Computed values

- SrMg2Sb2O8 (space group P-3): hybrid DFT (HSE06) computed minimum direct band gap 4.276 eV
- lead(II) oxide (PbO) (space group #39): r2SCAN+rVV10 average QTAIM charge of Pb 1.24 e, average QTAIM charge of O -1.24 e
- ordered MnGaAl0.5In0.5 (space group #25), Pmm2 configuration, 0% heteroatomic pairs: hybrid DFT (HSE06) net magnetic moment μ 0.97 μB per atom
- rubidium barium copper fluoride RbBaCu2F8 (space group #82): hybrid DFT (HSE06) computed bandgap energy 0.83 eV
- rubidium gold sulfide RbAu3S2 (space group #164): r2SCAN+rVV10 √⟨u_c²⟩ of Rb at 298 K 0.193 Å, rms displacement of Rb perpendicular to c at 298 K 0.201 Å, √⟨u_c²⟩ of Au at 298 K 0.168 Å, rms displacement of Au perpendicular to c at 298 K 0.170 Å, √⟨u_c²⟩ of S at 298 K 0.159 Å, rms displacement of S perpendicular to c at 298 K 0.180 Å
- Sr8Rh5 intermetallic (space group #221), (100) surface plane, terminated by 4 Sr, with 3 Rh beneath: DFT (r2SCAN) E_vac − E_F 2.74 eV
- Sc3Rh2Ga intermetallic (space group #123): DFT (r2SCAN) R at λ = 450 nm 40 %, R at λ = 550 nm 46 %, R at λ = 633 nm 54 %, R at λ = 650 nm 55 %
- SeSiTa (space group #129): r2SCAN+rVV10 (remark: metallic, and in good metals electrons carry most of the heat) ratio of bulk to shear moduli (K/G) 1.66, speed of longitudinal sound waves 3.76 km s⁻¹, shear wave velocity 2.18 km s⁻¹, v_m 2.42 km s⁻¹, Debye temperature T_D 272 K, glass limit of κ_lat 0.65 W m⁻¹ K⁻¹
- ordered In0.5Ga0.5HfNCl (space group #147), wavelength: 633, thickness: 10: r2SCAN+rVV10 minimum plasma energy over polarizations 0.03 eV, second-highest principal plasma energy divided by the highest 1, width of the transparency window above the lowest plasmon 0.52 eV, optical reflectivity at a wavelength of 633 nm 72 %, plasmonic FOM (−Re ε/Im ε) at 633 nm 0.44, lightness L* 86
- Ag2HgS4Si (space group #121): optPBE-vdW formation enthalpy -0.39 eV/atom
- P63/mmc Ho(10-10) on I-42d CaGeN2(100): r2SCAN+rVV10 shortest nearest-neighbour distance across the interface 2.11 Å, interface dipole 0.66 eV
- zirconium titanium germanide ZrTiGe (space group #139): DFT (r2SCAN) formation enthalpy -0.82 eV/atom
- 1L-TiS3 contacted by Au (110): r2SCAN+rVV10 rigid work of separation 0.773 J/m², interfacial spacing 2.618 Å, work function Φ of the contact 5.064 eV, vacuum level shift on adding the 2D layer -0.125 eV
- monoclinic CuF2 (space group P21/c), (100) surface, ending in F over Cu: DFT (r2SCAN) site-projected magnetic moment of the outermost Cu atoms 0.73 Bohr magnetons
- Mg3Pt2Ge3 (space group Cmcm): DFT (r2SCAN) Pt 5d partial density of states at the Fermi level per eV per Pt atom 0.22, Ge 4s partial density of states at the Fermi level per eV per Ge atom 0.037, Ge 4p partial density of states at the Fermi level per eV per Ge atom 0.42
- cesium rubidium gallium fluoride Cs2RbGaF6 (space group #225): DFT (r2SCAN) Cs 5p electron count per atom (filled states) 5.9, cesium 5p band centre (filled states only, valence band top at zero) -4.55 eV, Rb 4p electron count per atom (filled states) 6.0, rubidium 4p band centre (filled states only, valence band top at zero) -6.83 eV, Ga 4s electron count per atom (filled states) 0.4, gallium 4s band centre (filled states only, valence band top at zero) -4.02 eV
- zinc palladium fluoride ZnPdF6 (space group #148), (01-12) surface plane, F-terminated, with 2 F beneath, from the bulk band edges: DFT (r2SCAN) E_vac − E_VBM 9.69 eV
- NO2Ti2 (space group #12): DFT (r2SCAN) net magnetic moment μ 0.00 μB per atom
- anatase (titanium dioxide), P_{i} defect, defect formation energy minimized over growth conditions: r2SCAN with HSE06 band edges (remark: further charges may be stable) E_form at the VBM (q = +5) -14.71 eV, E_form at the VBM (q = +4) -11.19 eV
- cesium lithium europium iodide Cs2LiEuI6 (space group #225): r2SCAN+rVV10 shortest Li–I bond length 2.91 Å, shortest Eu–I bond length 3.07 Å, shortest Cs–I bond length 4.23 Å
- Rb2CuBr2Cl4 (space group I4/mmm): r2SCAN+rVV10 energy above hull (E_hull) 56 meV per atom, cohesive energy per atom 2.84 eV/atom, density 3.58 g cm⁻³
- CdC2O2N2H6I2 (space group #2): r2SCAN+rVV10 m_e* 1.30 mₑ
- Ba4La2Cu2O9 (space group P-4n2): DFT (r2SCAN) hydrostatic pressure coefficient of the energy gap 5.4 meV/GPa, computed ∂E_g/∂(ln V) -0.49 eV, computed slope of the minimum direct gap vs. ln(V/V_0) -0.49 eV, logarithmic derivative of the magnetic moment with respect to volume -0.27, hydrostatic bulk modulus 90.9 GPa
- MgSn2O5 (space group Cmcm), Ce on Mg's site: r2SCAN with HSE06 band edges (remark: further charges may be stable) zero-phonon energy for hole capture at a centre of charge +1 2.78 eV, Franck-Condon shift d_FC for capture of a hole by a center of charge +1 0.70 eV, mean phonon energy of the q → q + 1 hole-capture transition with q = +1 76 meV, photoluminescence peak energy for radiative recombination of a valence-band hole with the defect in charge state +1 2.08 eV
- Ti0.119Sn0.881O2 (space group #136), random substitutional alloy: DFT (r2SCAN) formation enthalpy -2.03 eV/atom
- thallium rhodium fluoride TlRhF6 (space group #12): r2SCAN+rVV10 electron mass 3° off the [10−1] direction 0.52 mₑ, m_e* along b 1.4 mₑ, electron mass 4° off the [101] direction 7.4 mₑ
- LaY5Al4 intermetallic (space group #123): DFT (r2SCAN) average QTAIM charge of La -0.18 e, average QTAIM charge of Y 1.20 e, average QTAIM charge of Al -1.46 e
- Mo3Rh5 (space group Amm2): DFT (r2SCAN) cell parameter a 4.371 Å, b-axis lattice constant 5.453 Å, c 9.559 Å, density 11.69 g cm⁻³, average nearest-neighbor distance ⟨d_NN⟩ 2.691 Å, mean bond length at the Mo site for 12-fold coordination 2.723 Å
- CoH2O2, 2D sheet, uud state: DFT-PBEsol E_vac − E_F 1.76 eV
- LaNb6Sn6 intermetallic (space group #71): DFT (r2SCAN) Sn 5s electron count per atom (filled states) 1.3, occupied Sn 5s band center relative to the Fermi level -7.52 eV, Sn 5p electron count per atom (filled states) 2.7, occupied Sn 5p band center relative to the Fermi level -2.62 eV
- EuGeLi2S4 (space group #121): r2SCAN+D4 computed bandgap energy 0.34 eV [experiment: band gap 2.54 eV]
- barium uranium tantalum oxide BaUTaO6 (space group #163): r2SCAN+U absolute value of the spin moment μ_S at the U site (SOC included) 0.83 Bohr magnetons, net spin moment with SOC 0.93 μB per formula unit